Calculated properties

## Co(OH)3 (R3c, rhombohedral)
r2SCAN+U+rVV10, harmonic results
r2SCAN+U top-to-bottom frequency ratio of the first phonon gap (1 if gapless): 1.09
zero-point vibrational energy (ZPVE) calculated with r2SCAN+U: 187.0 meV/atom
vibrational entropy at 298 K (r2SCAN+U): 63.7 J/(mol K)

## Li4MoO5 (P-1, triclinic)
r2SCAN+U, harmonic results
r2SCAN+U top-to-bottom frequency ratio of the first phonon gap (1 if gapless): 1
zero-point vibrational energy (ZPVE) calculated with r2SCAN+U: 72.5 meV/atom
vibrational entropy at 298 K (r2SCAN+U): 159 J/(mol K)

## Ni3MnO4 (Cmmm, orthorhombic)
harmonic phonons (r2SCAN+U, with PBE+U's Born charges) results
r2SCAN+U top-to-bottom frequency ratio of the first phonon gap (1 if gapless): 1
zero-point vibrational energy (ZPVE) calculated with r2SCAN+U: 57.6 meV/atom
vibrational entropy at 298 K (r2SCAN+U): 156.8 J/(mol K)
r2SCAN+U harmonic constant-volume heat capacity at 298 K: 164.0 J/(mol K)

## Li2NiMnO4 (P2/c, monoclinic)
harmonic phonons (r2SCAN+U, with PBEsol+U's Born charges) results
r2SCAN+U top-to-bottom frequency ratio of the first phonon gap (1 if gapless): 1
zero-point vibrational energy (ZPVE) calculated with r2SCAN+U: 71.5 meV/atom
vibrational entropy at 298 K (r2SCAN+U): 121.6 J/(mol K)
r2SCAN+U harmonic constant-volume heat capacity at 298 K: 148.8 J/(mol K)

## trilithium hexafluorovanadate (Li3VF6) (Pna2_1, orthorhombic)
harmonic phonons (r2SCAN+U, with PBEsol+U's Born charges) results
r2SCAN+U top-to-bottom frequency ratio of the first phonon gap (1 if gapless): 1
zero-point vibrational energy (ZPVE) calculated with r2SCAN+U: 58.0 meV/atom
vibrational entropy at 298 K (r2SCAN+U): 205 J/(mol K)
r2SCAN+U harmonic constant-volume heat capacity at 298 K: 203 J/(mol K)

## layered lithium iron dioxide (LiFeO2) (R-3m, rhombohedral)
harmonic phonons (r2SCAN+U, with PBE+U's Born charges) results
r2SCAN+U top-to-bottom frequency ratio of the first phonon gap (1 if gapless): 1
zero-point vibrational energy (ZPVE) calculated with r2SCAN+U: 65.9 meV/atom
vibrational entropy at 298 K (r2SCAN+U): 66.8 J/(mol K)
r2SCAN+U harmonic constant-volume heat capacity at 298 K: 77.6 J/(mol K)
lab value: LiFeO2 (Fm-3m): standard entropy 75.36 J/(mol K) (298 K, adiabatic calorimetry); LiFeO2 (alloy, Fm-3m): heat capacity 82.88 J/(mol K) (298.15 K, National Bureau of Standards selected value)